wurtzite ZnO, manganese interstitial (Mn(i)); r²SCAN with HSE06 band edges (remark: further charges may be stable); trap depth E_c − E_t (+4/+3) 2.36 eV; trap depth E_c − E_t (+3/+2) 1.95 eV
Ga2Au3Cu2 (#12); r²SCAN; avg. Bader vol. (Cu) 12.1 Å³; avg. Bader vol. (Au) 19.3 Å³; avg. Bader vol. (Ga) 13.2 Å³
Tb2SnS5 (Pbam); r²SCAN+SOC (remark: The undoped crystal's own electrons and holes change the coefficient by 10 μV/K or more up to 10¹⁹ per cm³ at 600 K and up to 10²⁰ at 900 K, and the second set's often at heavier doping and lower temperature too. Those values, of which some even have their sign reversed, hang on the gap, and on giving electrons and holes the same relaxation time. r2SCAN usually makes a gap too narrow. In the DFT code and without spin-orbit coupling, HSE06 gives these bands a gap of 0.93 eV); undoped Seebeck coefficient at room temperature -456 μV K⁻¹; undoped Seebeck coefficient at 600 K -297 μV K⁻¹; undoped Seebeck coefficient at 900 K -244 μV K⁻¹
monticellite (MgCaSiO4), ion: Mn2+, site: Ca; a hybrid's calculation of manganese's light (HSE06 ΔSCF on r²SCAN+U's structure, scaled to measurement); Mn²⁺ emission energy 2.282 eV
ZrPbTl2Se4 (#15), hole-type charge carriers; r²SCAN+SOC (remark: The undoped crystal's own electrons and holes change the coefficient by 10 μV/K or more up to 10¹⁸ per cm³ at 900 K, and the second set's often at heavier doping and lower temperature too. Those values hang on the gap, and on giving electrons and holes the same relaxation time. r2SCAN usually makes a gap too narrow. HSE06 gives these bands a gap of 0.82 eV); maximum S²σ/τ at room temperature for abs(S) ≥ 100 μV/K 2.5 ×10¹⁰ W/(m K² s); maximum S²σ/τ at 600 K for abs(S) ≥ 100 μV/K 6.6 ×10¹⁰ W/(m K² s); maximum S²σ/τ at 900 K for abs(S) ≥ 100 μV/K 15 ×10¹⁰ W/(m K² s)
Ga3InN3As (#8), +3% (010) biaxial strain, out-of-plane dimension fixed; PBEsol; lowest optical-branch frequency at the BZ center (negative for an imaginary mode) 74.99 cm-1
Al2ScCNO (#166), titanium-for-scandium substitution (Ti(Sc)) (next to 6 C), site fraction 1/6; r²SCAN; substitution energy 0.66 eV
monolayer InSe on PdBi2; r²SCAN+rVV10 with HSE06 band edges (remark: this method failed a lab check: a barrier's change between two contacts, against spectra); Schottky barrier Φ_n 0.099 eV; Schottky barrier Φ_p 2.313 eV
InAg2S3 (#9); r²SCAN; cell volume per atom 23.9 A^3/atom
Zn3AuRhNiZr3 (#174); r²SCAN; single-crystal elastic constant C11 218 GPa; single-crystal elastic constant C12 106 GPa; single-crystal elastic constant C13 122 GPa; single-crystal elastic constant C33 162 GPa; single-crystal elastic constant C44 66.8 GPa
In4Au2Mg5 (#55); r²SCAN; occupation n_5d per Au atom 9.7; Au 5d-band center vs. E_F (occupied states) -5.37 eV; occupation n_5s per In atom 1.5; In 5s-band center vs. E_F (occupied states) -5.53 eV; occupation n_5p per In atom 2.8; In 5p-band center vs. E_F (occupied states) -3.06 eV
In4Sr3Ge4 (#71); r²SCAN; (ρλ)_max (worst transport axis) 49.6 ×10⁻¹⁶ Ω m²
Fm-3m NaF(100) on Pna21 MgSiN2(100); r²SCAN+rVV10 with HSE06 band edges; valence band offset of NaF with respect to MgSiN2 -4.93 eV; conduction band offset of NaF with respect to MgSiN2 -1.69 eV
ZrTaPd8 (Cmmm); r²SCAN-L; average DOS within approximately ±0.2 eV of the Fermi level 1.026 states/eV per atom
orthorhombic InGaN2(100) [wurtzite (11-20)] on tetragonal ZnSnP2(100), fit 2; r²SCAN+rVV10; W_sep 1.41 J/m²; shortest interatomic distance across the interface 1.73 angstrom; interfacial dipole energy -0.982 eV
TaFeLaCaO6 (#7); r²SCAN+U; nearest-neighbour bond length d(Ta–O) 1.98 angstrom; nearest-neighbour bond length d(Fe–O) 2.07 angstrom; nearest-neighbour bond length d(Ca–O) 2.36 angstrom; nearest-neighbour bond length d(La–O) 2.40 angstrom